Calculated properties

At the WC level, MgZn₂O₃ (I4̄m2) (under 8 GPa pressure) shows a calculated bandgap energy of 1.5 eV. As measured, MgZn2O3 (alloy, P63mc) has a band gap of 3.99 eV (film, optical transmission).
According to HSE06, Ag₂Sn₂Te₃ (P2₁/c) has a calculated bandgap energy of 0.0 eV.
According to HSE06, Rb₂AuCl (R3̄m) has a calculated bandgap energy of 3.2 eV.
At the r2SCAN level, Tm₂OS₂ (P2₁/c) (remark: 4f levels left out) shows a calculated bandgap energy of 3.1 eV.
At the r2SCAN+U level, Na₂BiNi₂O₆ (C2/m) shows a calculated bandgap energy of 0.0 eV.
At the r2SCAN+rVV10 level, Pr₄InTe₃ (Pm3̄m) (remark: 4f levels left out) shows a calculated bandgap energy of 0.0 eV.
According to HSE06, Rb₂Rh(CO₃)₂ (C2/m) has a calculated bandgap energy of 2.5 eV.
According to PBEsol, LaZrNO₂ (I2₁2₁2₁) has a calculated bandgap energy of 2.2 eV. Experiment gives LaZrNO2 (Pnma) a band gap of 2.8 eV.
At the HSE03 level, layered lithium chromium oxide (R3̄m) (remark: not the ground state) shows a calculated bandgap energy of 3.8 eV.
According to N12-SX, zinc-blende mercuric selenide (F4̄3m) has a calculated bandgap energy of 0.0 eV. Experimentally, it has a band gap of 0.0 eV (zero-gap material).
At the GLLB-SC level, Zr2N2Se (P63/mmc) (+0.5% biaxial strain in the (0001) plane) shows a calculated bandgap energy of 1.4 eV.
At the HSE06 level, TiMoMgC (P6₃mc) shows a calculated bandgap energy of 0.0 eV.
According to r2SCAN, VAgAu (Cm) (1 + 1 superlattice) has a calculated bandgap energy of 0.0 eV.
According to HSE06, zinc cobaltite (ZnCo₂O₄) (Fd3̄m) has a calculated bandgap energy of 4.0 eV. Measurements on ZnCo2O4 (Fd-3m) find a band gap of 1.3 eV (film, x-ray photoemission and absorption with optical spectroscopy).
According to HSE06, Mg₃ZnS₄ (Pmn2₁) has a calculated bandgap energy of 4.3 eV.
At the r2SCAN+rVV10 level, Tl3Ca2NpSe6 (C2/m) shows a calculated bandgap energy of 0.2 eV.
According to optB88-vdW, TeBr₃ (Cm) (under 1.5 GPa pressure) has a calculated bandgap energy of 1.6 eV.
According to HSE06, Cu₃In₄ (R3̄m) has a calculated bandgap energy of 0.0 eV.
According to HSE06, magnesium peroxide (MgO₂) (Pnnm) has a calculated bandgap energy of 5.8 eV. In experiments on MgO2 (Pa-3), the optical gap is 4.41 eV (nanostructure, UV-Vis absorption).
At the r2SCAN level, TiCr5 (C2/m) (-2.4% biaxial strain in the (010) plane) shows a calculated bandgap energy of 0.0 eV.
At the DD-r2SCANH with spin-orbit coupling level, Hg₂CdZnS₄ (I4̄2m) shows a calculated bandgap energy of 1.5 eV.
According to HSE06, strontium metasilicate (SrSiO₃) (R3̄c) has a calculated bandgap energy of 6.2 eV.
According to HSE06, NaTl₃Pa₂S₆ (C2/m) has a calculated bandgap energy of 1.6 eV.
At the PBEsol level, ZrCuGa (P6₃/mmc) shows a calculated bandgap energy of 0.0 eV.